Calculated properties

| Formula | Symmetry | Case | Theory | Remark | Result | observed |
|---|---|---|---|---|---|---|
| Mg2Si | Fm-3m | -1.6% uniaxial strain along [111] | PBE | doubtful: the gap is so narrow that the bands may be crossed or inverted | calculated smallest direct gap 1.909 eV | unstrained Mg2Si (Fm-3m): smallest direct gap 2.17 eV (roughly, at 77 K, by reflectivity) |
| Rb2P2S6 | Immm, no. 71 | - | HSE06+D3 | - | volume 26 Å³/atom | - |
| ordered Hf0.75Ti0.25O2 | I-42m, no. 121 | - | DD-r2SCANH with spin-orbit coupling | - | excess of the least direct gap over the band gap by DD-r2SCANH 0.17 eV | - |
| CaPbLaF7 | Imm2, no. 44 | - | PET-MAD, quasi-harmonic to first order (on a structure that the potential relaxed and DFT didn't) | - | mean linear thermal expansion at 300 K by a learned potential 26.9 10⁻⁶/K; mean Grüneisen parameter at 300 K by a learned potential 2.74; thermal expansion along a at 300 K by a learned potential 28.7 10⁻⁶/K; thermal expansion along b at 300 K by a learned potential 19.2 10⁻⁶/K; thermal expansion along c at 300 K by a learned potential 32.9 10⁻⁶/K | - |
| Li4PdF2 | P3m1, no. 156 | - | r²SCAN | - | density 3.65 g/cm³; cohesive energy 3.62 eV/atom; states at Fermi level 0.123 per eV per atom | - |
| anti-K2NiF4-type Ca4P2O | - | +1.5% equibiaxial strain in (110) | LDA | - | lattice constant a 4.423 Å; lattice constant c 14.95 Å; density 2.706 g/cm³; mean distance to the nearest neighbour 2.502 Å; shortest distance from O to its first shell of neighbours 2.212 Å; longest distance from O to its first shell of neighbours 2.212 Å | unstrained Ca4P2O (I4/mmm): a = 4.497 Å |
| tetragonal caesium azide | I4/mcm, no. 140 | - | HSE06 | - | calculated least direct gap 5.49 eV | - |
| Cu2Mg3Ni2O8 | C2/m, no. 12 | - | r²SCAN | - | formation energy -1.7 eV/atom | - |
| Mg2ThI6 | P3m1, no. 156 | - | HSE06 | - | calculated band gap 0.8 eV | - |
| O3-potassium chromium disulfide | - | - | r²SCAN | - | largest atomic moment 2.85 μB; magnetisation 0.43 T; lead of parallel spins over the best other order -0.2 meV per magnetic atom | ordered moment 3.04 μB (powder, for Cr, neutron diffraction) |
| NaInPb6 | P-6m2, no. 187 | - | linear response in r2SCAN | - | electron-phonon coupling λ in r2SCAN 1.44 | - |
| LaBi2S4Br | C2/m, no. 12 | - | HSE06 | - | calculated least direct gap 2.09 eV | - |